Computed values

At the MS2 level, baddeleyite (zirconium dioxide) shows a G_iso of 89.3 GPa, an E (polycrystalline average) of 230 GPa, a ν_iso of 0.286, an elastic stiffness constant C11 of 306 GPa, an elastic stiffness constant C12 of 170 GPa and an elastic stiffness constant C13 of 81.4 GPa. In experiments on it, the shear modulus is 96.5 GPa (monoclinic), the Young's modulus is 240 GPa (monoclinic, ceramic) and the Poisson's ratio is 0.3 (monoclinic, ceramic).

At the optB86b-vdW level, BaMgF4 (barium magnesium fluoride) (space group #36) shows a G_iso of 32.0 GPa, an E (polycrystalline average) of 81.4 GPa, a ν_iso of 0.271, an elastic stiffness constant C11 of 136 GPa, an elastic stiffness constant C12 of 35.0 GPa and an elastic stiffness constant C13 of 63.9 GPa. When it is measured, the shear modulus is 33.18 GPa (orthorhombic, 293 K, Hill average of measured single-crystal constants, ultrasonic pulse) and the Poisson's ratio is 0.269 (orthorhombic, 293 K, Hill average of single-crystal constants, ultrasonic pulse).

At the B3LYP level, cubic diamond (carbon) shows a G_iso of 546 GPa, an E (polycrystalline average) of 1161 GPa, a ν_iso of 0.0638, an elastic stiffness constant C11 of 1107 GPa, an elastic stiffness constant C12 of 112 GPa and an elastic stiffness constant C13 of 112 GPa. Measurements on C (Fd-3m) find a shear modulus of 530 GPa (diamond), a Young's modulus of 1000 GPa (diamond), a Poisson's ratio of 0.07 (diamond, CVD), a C11 of 1076 GPa (diamond, single crystal, 293 K, ultrasonic) and a C12 of 125 GPa (cubic, single crystal).

According to MS2, rock-salt RbF (space group Fm-3m) has a G_iso of 14.6 GPa, an E (polycrystalline average) of 37.4 GPa, a ν_iso of 0.284, an elastic stiffness constant C11 of 60.2 GPa, an elastic stiffness constant C12 of 13.2 GPa and an elastic stiffness constant C13 of 13.2 GPa. Experiment gives it a shear modulus of 12.74 GPa (rock salt, single crystal, 300 K, Hill average from single-crystal constants, ultrasonic pulse), a Young's modulus of 33.35 GPa (NaCl structure, polycrystal, 298 K, Voigt-Reuss-Hill average of single-crystal constants, from single-crystal elastic constants), a Poisson's ratio of 0.303 (rock salt, single crystal, 300 K, Hill average from single-crystal constants, ultrasonic pulse), a C11 of 55.25 GPa (300 K) and a C12 of 13.5 GPa.

According to r2SCAN+rVV10, γ-tin nitride has a G_iso of 108 GPa, an E (polycrystalline average) of 272 GPa, a ν_iso of 0.264, an elastic stiffness constant C11 of 287 GPa, an elastic stiffness constant C12 of 145 GPa and an elastic stiffness constant C13 of 145 GPa. In experiments on Sn3N4 (Fd-3m), the shear modulus is 64 GPa (γ, spinel, nanoindentation).

At the RPBE level, Ta4AlC3 MAX phase shows a G_iso of 144 GPa, an E (polycrystalline average) of 357 GPa, a ν_iso of 0.240, an elastic stiffness constant C11 of 440 GPa, an elastic stiffness constant C12 of 124 GPa and an elastic stiffness constant C13 of 133 GPa. Experiment gives it a shear modulus of 132 GPa, a Young's modulus of 324 GPa (β, 413 MAX phase) and a Poisson's ratio of 0.23 (β).

At the PBE0 level, perovskite europium manganite shows a G_iso of 77.3 GPa, an E (polycrystalline average) of 199 GPa, a ν_iso of 0.287, an elastic stiffness constant C11 of 185 GPa, an elastic stiffness constant C12 of 134 GPa and an elastic stiffness constant C13 of 91.2 GPa.

According to RPBE, Ti2AlC MAX phase (space group P63/mmc) has a G_iso of 110 GPa, an E (polycrystalline average) of 257 GPa, a ν_iso of 0.172, an elastic stiffness constant C11 of 291 GPa, an elastic stiffness constant C12 of 58.6 GPa and an elastic stiffness constant C13 of 55.1 GPa. Measurements on it find a shear modulus of 118 GPa (polycrystal, ultrasonic speeds of sound), a Young's modulus of 277 GPa (polycrystal, ultrasonic speeds of sound) and a Poisson's ratio of 0.19.

At the vdW-DF3-opt2 level, V2GeC (space group P63/mmc) shows a G_iso of 105 GPa, an E (polycrystalline average) of 266 GPa, a ν_iso of 0.265, an elastic stiffness constant C11 of 297 GPa, an elastic stiffness constant C12 of 128 GPa and an elastic stiffness constant C13 of 139 GPa.

At the vdW-DF2 level, gamma titanium aluminide shows a G_iso of 64.5 GPa, an E (polycrystalline average) of 161 GPa, a ν_iso of 0.248, an elastic stiffness constant C11 of 189 GPa, an elastic stiffness constant C12 of 55.3 GPa and an elastic stiffness constant C13 of 77.6 GPa. As measured, TiAl (γ, P4/mmm) has a shear modulus of 70.1 GPa, a Young's modulus of 175 GPa and a Poisson's ratio of 0.238.

According to AM05, Gd3Ga5O12 garnet has a G_iso of 80.5 GPa, an E (polycrystalline average) of 207 GPa, a ν_iso of 0.287, an elastic stiffness constant C11 of 263 GPa, an elastic stiffness constant C12 of 112 GPa and an elastic stiffness constant C13 of 112 GPa. In experiments on it, the shear modulus is 88.25 GPa (garnet, single crystal, 298 K, Hill average of single-crystal constants, adiabatic, ultrasonic pulse), the Young's modulus is 225 GPa (garnet, single crystal, average from measured elastic constants, Brillouin scattering), the Poisson's ratio is 0.28 (garnet, single crystal), the C11 is 287.03 GPa (garnet, single crystal, 293 K) and the C12 is 114.9 GPa (ultrasonic velocities).